First-principles data

Within PET-MAD, harmonic, on a structure that the potential relaxed and DFT didn't, Ba2CuInS4 in P21/c is found to have a minimum optical mode frequency at Γ from a machine-learning force field (MLFF, imaginary modes negative) of 29 cm⁻¹, a ML-potential frequency of the top Gamma-point phonon excluding the LO shift of 348 cm⁻¹, a lowest phonon frequency at cell-doubling wavevectors from a machine-learning potential (negative if imaginary) of 21 cm⁻¹, a largest imaginary phonon frequency from a machine-learning potential (given as negative, 0 if none) of 0 cm⁻¹, a phonon ω_max (MLIP) of 350 cm⁻¹ and an average phonon frequency from a machine-learning interatomic potential of 155 cm⁻¹.
Experimentally, SrO2 (I4/mmm) has a highest zone-centre phonon of 865 cm⁻¹ (powder, Raman). SrO2 in I4/mmm was studied in PET-MAD, harmonic, on a structure that the potential relaxed and DFT didn't, where its minimum optical mode frequency at Γ from a machine-learning force field (MLFF, imaginary modes negative) equals 133 cm⁻¹, its ML-potential frequency of the top Gamma-point phonon excluding the LO shift equals 903 cm⁻¹, its lowest phonon frequency at cell-doubling wavevectors from a machine-learning potential (negative if imaginary) equals 47 cm⁻¹, its largest imaginary phonon frequency from a machine-learning potential (given as negative, 0 if none) equals 0 cm⁻¹, its phonon ω_max (MLIP) equals 910 cm⁻¹ and its average phonon frequency from a machine-learning interatomic potential equals 263 cm⁻¹.